DFT results

Q: What does r2SCAN+U give for CsLiUCl6 (P312)?
A: The formation energy relative to the convex hull is 18 meV atom⁻¹ and the crystallographic density D<sub>x</sub> is 3.13 g/cc.

Q: What does r2SCAN meta-GGA give for ScRh<sub>6</sub>As<sub>4</sub> (P-6m2, no. 187)?
A: The ħω_p is 2.53 eV, the Fermi velocity v<sub>F</sub> (rms) is 2.72 ×10⁵ m/s, the ρ<sub>0λ</sub> product is 22.3 ×10⁻¹⁶ Ω m², the minimum plasma frequency is 2.46 eV, the ħω_p (max) is 2.66 eV and the resistivity scaling figure of merit ρλ for the best axis is 21.3 ×10⁻¹⁶ Ω m².

Task: estimate the HSE06 hybrid DFT result for B2 VRu (Pm-3m) (+3% biaxial strain in the (110) plane).
Answer: mean atomic volume 13.4 Å³/atom
Measurements on unstrained VRu (Pm-3m) find a volume of 13.37 Å³/atom (diffraction).

Task: estimate the HSE06+SOC result for CdS/CdS0.6875Se0.3125 on InP(110).
Answer: E<sub>c</sub>(CdS<sub>0.6875</sub>Se<sub>0.3125</sub>) - E<sub>c</sub>(CdS) -0.010 eV, E<sub>v</sub>(CdS) - E<sub>v</sub>(CdS<sub>0.6875</sub>Se<sub>0.3125</sub>) -0.278 eV, theoretical energy gap of CdS 2.087 eV and theoretical energy gap of CdS<sub>0.6875</sub>Se<sub>0.3125</sub> 1.799 eV

Q: What does r2SCAN meta-GGA give for Y<sub>2</sub>Zn<sub>16</sub>In (R3m, no. 160)?
A: The average net Bader charge per Y atom is 1.61 e, the average net Bader charge per Zn atom is -0.19 e and the average net Bader charge per In atom is -0.17 e.

Q: What does r2SCAN meta-GGA give for the (112) surface of Sr2ScNbO6 (P21/c)?
A: The surface energy σ is 1.35 J m⁻².

Task: estimate the r2SCAN+rVV10 result for Pm-3m VRh3(100) on I41/amd TiO2(112) (remark: this method failed a lab check: work of separation).
Answer: ideal work of separation (W<sub>sep</sub>) 2.52 J m⁻²

Q: What does r2SCAN+rVV10 give for Ca3CeTh2As6 (C2/m)?
A: The n(Ce 5d) per atom summed over filled states is 2.2, the n(Ce 4f) per atom summed over filled states is 1.0, the Ce 4f-band center vs. VBM (occupied states) is -0.57 eV, the n(Th 6d) per atom summed over filled states is 2.5, the n(Th 5f) per atom summed over filled states is 0.5 and the Th 5f-band center vs. VBM (occupied states) is -0.88 eV.

Q: What does r2SCAN+rVV10 shifted to the HSE06 gap give for Ba<sub>2</sub>MgP<sub>2</sub> (Cmc2<sub>1</sub>, no. 36)?
A: The theoretical offset of the absorption onset above the band gap is 0.27 eV, the photon energy at which the direct absorption coefficient reaches 10 μm⁻¹ is 2.46 eV, the α<sub>direct</sub> at λ = 589 nm is 2.8 per μm and the ideal solar cell efficiency for a 0.5 μm thick absorber with direct absorption only is 20.3 %.

Q: What does r2SCAN+U give for SrLaMn2O6 (I-42m)?
A: The EFG V<sub>zz</sub> (Sr) is -2.81 ×10²¹ V/m², the η of the EFG at Sr is 0.00, the magnitude of the Sr quadrupole coupling constant is 20.7 MHz, the highest pure quadrupole resonance frequency of strontium is 3.45 MHz, the EFG V<sub>zz</sub> (La) is -7.48 ×10²¹ V/m² and the η of the EFG at La is 0.00.

Task: estimate the r2SCAN meta-GGA result for Ga<sub>2</sub>SeS<sub>2</sub> (Cc, no. 9).
Answer: elastic stiffness constant C<sub>11</sub> 59.8 GPa, elastic stiffness constant C<sub>12</sub> 16.9 GPa, elastic stiffness constant C<sub>13</sub> 16.5 GPa, elastic stiffness constant C<sub>22</sub> 54.3 GPa, elastic stiffness constant C<sub>23</sub> 22.3 GPa and elastic stiffness constant C<sub>33</sub> 102 GPa

Task: estimate the r2SCAN+U result for NaFeZr<sub>2</sub>F<sub>11</sub> (C2/m, no. 12).
Answer: theoretical band gap 3.10 eV

Q: What does r2SCAN+rVV10 give for Rb<sub>3</sub>AsSe<sub>4</sub> (Pnma, no. 62)?
A: The hole mass along the b-axis is 2.6 m_e, the m<sub>h</sub>* (∥ a) is 4.7 m_e and the hole mass parallel to the c-axis is 5.0 m_e.

Task: estimate the r2SCAN meta-GGA result for Sc<sub>3</sub>Au<sub>2</sub>Ga<sub>3</sub> (P-62m, no. 189).
Answer: EFG V<sub>zz</sub> (Sc) 2.68 ×10²¹ V/m², η of the EFG at Sc 0.84, magnitude of the Sc quadrupole coupling constant 14.3 MHz, highest pure quadrupole resonance frequency of scandium 2.82 MHz, EFG V<sub>zz</sub> (Ga) -6.45 ×10²¹ V/m² and η of the EFG at Ga 0.15

Q: What does r2SCAN meta-GGA give for corundum-type Mg<sub>4</sub>Ta<sub>2</sub>O<sub>9</sub> (P-3c1, no. 165) (P-3c1 ordering, 67% unlike pairs) (remark: doubtful: it includes the strain energy of another functional's geometry)?
A: The energy difference ΔE with respect to the P-3c1 arrangement having 50% dissimilar-atom pairs is 60.35 meV atom⁻¹.

Q: What does r2SCAN+rVV10 give for K<sub>2</sub>NbI<sub>2</sub>Br<sub>4</sub> (C2/m, no. 12)?
A: The n(K 3p) per atom summed over filled states is 6.0, the K 3p-band center vs. VBM (occupied states) is -13.88 eV, the n(Nb 4d) per atom summed over filled states is 3.7, the n(I 5p) per atom summed over filled states is 5.4, the I 5p-band center vs. VBM (occupied states) is -2.27 eV and the n(Br 4p) per atom summed over filled states is 5.4.

Task: estimate the r2SCAN meta-GGA result for Ni<sub>2</sub>Sn<sub>2</sub>Sb (P2<sub>1</sub>/m, no. 11).
Answer: interband ε<sub>2</sub> at 3 eV 17 and interband ε<sub>2</sub> at 5 eV 8.1

Task: estimate the r2SCAN meta-GGA result for La<sub>3</sub>AgSiSe<sub>7</sub> (P6<sub>3</sub>, no. 173).
Answer: elastic stiffness constant C<sub>11</sub> 93.6 GPa, elastic stiffness constant C<sub>12</sub> 32.4 GPa, elastic stiffness constant C<sub>13</sub> 39.5 GPa, elastic stiffness constant C<sub>33</sub> 97.4 GPa and elastic stiffness constant C<sub>44</sub> 28.1 GPa

Q: What does r2SCAN meta-GGA give for Ba<sub>2</sub>NiGa<sub>7</sub> (P-4m2, no. 115)?
A: The mean atomic volume is 21.5 Å³/atom.

Q: What does r2SCAN+D3(BJ) give for AlPGeS (P3m1, no. 156)?
A: The electron effective mass is 0.49 m_e.

Task: estimate the PBEsol+SOC result for ScCoF<sub>6</sub> (R-3, no. 148).
Answer: theoretical band gap 0.00 eV

Task: estimate the r2SCAN+rVV10 result for a PtAs<sub>2</sub> (110)/MoSe<sub>2</sub> (0001) stack.
Answer: ideal work of separation (W<sub>sep</sub>) 0.334 J m⁻², shortest distance across the interface 3.05 Å and interfacial dipole 0.0141 eV

Q: What does r2SCAN with HSE06 band edges give for an O-on-As antisite (OAs) in Ba<sub>3</sub>(BO<sub>3</sub>)As (P6<sub>3</sub>/mmc, no. 194) (under the most favorable growth conditions for the defect)?
A: The E<sub>form</sub> (E<sub>F</sub> at midgap) is 1.56 eV.

Task: estimate the HSE06 hybrid DFT result for N on O's site in cubic Sc2O3 (Ia-3).
Answer: μ<sub>spin</sub>(q = +4) 1 μB, μ<sub>spin</sub>(q = +2) 1 μB, μ<sub>spin</sub>(q = 0) 1 μB and μ<sub>spin</sub>(q = -1) 0 μB

Task: estimate the r2SCAN+rVV10 result for Pb<sub>2</sub>Bi<sub>2</sub>Te<sub>5</sub> (P-3m1, no. 164).
Answer: lead phonon band centre 67 cm-1, bismuth phonon band centre 66 cm-1 and tellurium phonon band centre 89 cm-1

Task: estimate the r2SCAN meta-GGA result for Ba2ZrTiO6 (Fm-3m).
Answer: rms deviation of oxygen atoms from their equilibrium positions along one axis at 0 K 5.9 pm, rms deviation of oxygen atoms from their equilibrium positions along one axis at 300 K 8.2 pm, rms deviation of titanium atoms from their equilibrium positions along one axis at 0 K 3.8 pm, rms deviation of titanium atoms from their equilibrium positions along one axis at 300 K 6.0 pm, rms deviation of zirconium atoms from their equilibrium positions along one axis at 0 K 3.2 pm and rms deviation of zirconium atoms from their equilibrium positions along one axis at 300 K 5.5 pm

Q: What does r2SCAN meta-GGA give for La<sub>5</sub>MgIr<sub>3</sub>O<sub>16</sub> (P-1, no. 2)?
A: The average net Bader charge per La atom is 2.20 e, the average net Bader charge per Mg atom is 1.76 e, the average net Bader charge per Ir atom is 1.95 e and the average net Bader charge per O atom is -1.16 e.

Task: estimate the r2SCAN meta-GGA result for ZrTi<sub>2</sub>Ni<sub>2</sub>Pd<sub>2</sub>As<sub>4</sub> (Pm, no. 6).
Answer: n(Zr 4d) per atom summed over filled states 3.1, barycentre of the filled part of the Zr 4d band referenced to the Fermi energy -3.15 eV, n(Ti 3d) per atom summed over filled states 2.9, barycentre of the filled part of the Ti 3d band referenced to the Fermi energy -2.28 eV, n(Ni 3d) per atom summed over filled states 8.9 and barycentre of the filled part of the Ni 3d band referenced to the Fermi energy -2.41 eV

Q: What does r2SCAN+rVV10 give for RaErAgTe3 (Cmcm)?
A: The electron effective mass is 0.51 m_e.

Q: What does r2SCAN with HSE06 band edges give for the S vacancy (VS) in CuGaTeS (Cc, no. 9) (under the most favorable growth conditions for the defect)?
A: The E<sub>form</sub> (E<sub>F</sub> at midgap) is 1.70 eV.

Q: What does r2SCAN meta-GGA give for YNi<sub>2</sub>Sn (P6<sub>3</sub>/mmc, no. 194)?
A: The elastic stiffness constant C<sub>11</sub> is 211 GPa, the elastic stiffness constant C<sub>12</sub> is 95.6 GPa, the elastic stiffness constant C<sub>13</sub> is 65.3 GPa, the elastic stiffness constant C<sub>33</sub> is 133 GPa and the elastic stiffness constant C<sub>44</sub> is 53.3 GPa.

Task: estimate the r2SCAN+rVV10 result for amorphous aluminum yttrium boron silicon oxide (Al<sub>0.35</sub>Y<sub>0.23</sub>B<sub>0.21</sub>Si<sub>0.21</sub>O<sub>1.605</sub>) (remark: a learned potential made the glass).
Answer: dens. 3.370 g/cc, Young modulus 105.257 GPa, mean cation coordination number 4.658, average bond distance 1.894 Å and energy of formation ΔE<sub>f</sub> -3.188 eV per atom